La2B4O9 (space group P-1) was studied in PBEsol ΔSCF, scaled to measurement, where its estimated position of the lowest-energy 4f–5d absorption of trivalent cerium equals 4.08 eV.
Within DFT (r2SCAN), Mg23Ga6 (space group Fm-3m) is found to have a g(E_F) of 0.37 per eV per atom.
CoPt (space group P-1) was studied in PBEsol+DMFT, where its calculated E_gap equals 0.00 eV. In the lab, CoPt (P4/mmm) shows a band gap of 0 eV (metallic, no gap).
The Y self-interstitial (Y_i) in barium yttrium oxide (space group Pnma) was studied in hybrid DFT (HSE06) (remark: further charges may be stable), where its triple donor level (+2/+3) above E_v equals 4.43 eV, its triple donor level (+2/+3) below E_c equals 0.42 eV, its double donor level (+1/+2) above E_v equals 4.47 eV and its double donor level (+1/+2) below E_c equals 0.37 eV.
Ba2Pt4In3Bi (space group P-4m2) was studied in DFT (r2SCAN), where its minimum Pt–In interatomic distance equals 2.70 Å, its minimum Pt–Bi interatomic distance equals 2.78 Å and its minimum Ba–Pt interatomic distance equals 3.49 Å.
Within DFT (r2SCAN), Al substituting for Ge (site 2 of 2) in Ge2Si5C5Sn2 (space group R3m) (1 in 6) is found to have an electronic DOS in a window of about ±0.4 eV centered on the Fermi energy of 0.133 states/eV per atom.
Within DFT (r2SCAN), Li5AmO5 (space group C2/m) is found to have a ΔE to next VB (same spin) of 0.09 eV.
MgAl2O4 spinel (space group Fd-3m) (on the r2SCAN structure) was studied in hybrid DFT (HSE06), where its calculated E_gap equals 7.17 eV.
Within r²SCAN+rVV10 with HSE06 band edges, the Cd self-interstitial (Cd_i) in ordered Mg0.25Cd0.75Te (space group I-42m) (remark: further charges may be stable) is found to have a double donor level (+1/+2) above E_v of 1.44 eV, a double donor level (+1/+2) below E_c of 0.57 eV, a donor level (0/+1) above E_v of 1.64 eV and a donor level (0/+1) below E_c of 0.37 eV.
Within DFT (r2SCAN), Cd2Ru2O7 (space group Fd-3m) is found to have a vibrational contribution to the free energy at 50 K of 61 meV atom⁻¹, a vibrational contribution to the free energy at 100 K of 59 meV atom⁻¹, a vibrational contribution to the free energy at 200 K of 48 meV atom⁻¹, a vibrational contribution to the free energy at 298 K of 29 meV atom⁻¹, a vibrational contribution to the free energy at 600 K of -65 meV atom⁻¹ and a vibrational contribution to the free energy at 1000 K of -246 meV atom⁻¹.
rutile MgF2 (space group P42/mnm) (on the r2SCAN structure) was studied in CAM-B3LYP, where its calculated E_gap equals 12.76 eV. Experimentally, it has a band gap of 12.4 eV (reflectance).
Sc5IrGa2 (space group I4/mcm) was studied in DFT (r2SCAN), where its unscreened free-electron (Drude) plasma energy equals 1.89 eV, its lowest principal unscreened plasma frequency equals 1.64 eV, its first (lowest) plasmon energy equals 14.11 eV, its −Re(ε)/Im(ε) at a wavelength of 633 nm equals 0.17, its solar absorptance at zero transmittance equals 43 % and its visible transmittance T_vis at a film thickness of 10 nm equals 33 %.
Within rev-vdW-DF2, a neutral Ga vacancy (9-fold site) in Hf3Co2Ga4 (space group P3) (27-atom cell) is found to have an electronic DOS in a window of about ±0.4 eV centered on the Fermi energy of 0.560 states/eV per atom.
PbZr3O7 (space group P21/m) was studied in DFT (r2SCAN) (remark: has imaginary modes; without LO-TO splitting), where its ω_max(Γ) equals 800 cm-1.
Within DFT (r2SCAN), Ni6IrZn5 (space group Immm) is found to have a D(E_F) with spin-orbit interaction of 0.59 per eV per atom and a cohesive energy per atom with spin-orbit coupling (SOC) of 3.61 eV per atom.
clausthalite (lead monoselenide) was studied in DFT (r2SCAN), where its net spin moment equals 0.00 Bohr magnetons per atom.
dysprosium oxide telluride (space group I4/mmm) was studied in hybrid DFT (HSE06), where its S_undoped(900 K) with DOS scattering equals 401 μV/K.
Within r²SCAN+rVV10, V5Mo4Al (space group P4/mmm) is found to have a degree of elongation of the equilibrium particle shape of 1, a flatness of the Wulff polyhedron of 1.22, an area-weighted mean surface energy from the Wulff construction of 2.903 J/m², an energy of formation for a particle 5 nanometres in size of 0.176 eV per atom and a particle sphericity from the Wulff construction of 0.94.
the YReN3 (120) surface (space group Pnma) was studied in DFT (r2SCAN), where its surface formation energy equals 1.29 J/m².
Within DFT (r2SCAN), the Ba3In (11-21) surface (space group P63/m) is found to have a surface formation energy of 0.44 J/m².
Within rMS-RPBEl, K3HfNb2O9 (space group P-3m1) is found to have an electronic DOS in a window of about ±0.4 eV centered on the Fermi energy of 0.391 states/eV per atom.
Within DFT (r2SCAN), SrSc4Cu5 (space group P4/mmm) is found to have a minimum Sc–Cu interatomic distance of 2.71 Å and a minimum Sr–Cu interatomic distance of 3.25 Å.
Pb2Cu(BO3)2 (space group P21/c) was studied in DFT (r2SCAN), where its saturation magnetization equals 0.084 T.
RbNa2SbO4 (space group I-42m) was studied in DFT (r2SCAN), where its conduction-band effective mass parallel to the ab plane equals 0.49 m0 and its effective electron mass in the c direction equals 0.45 m0.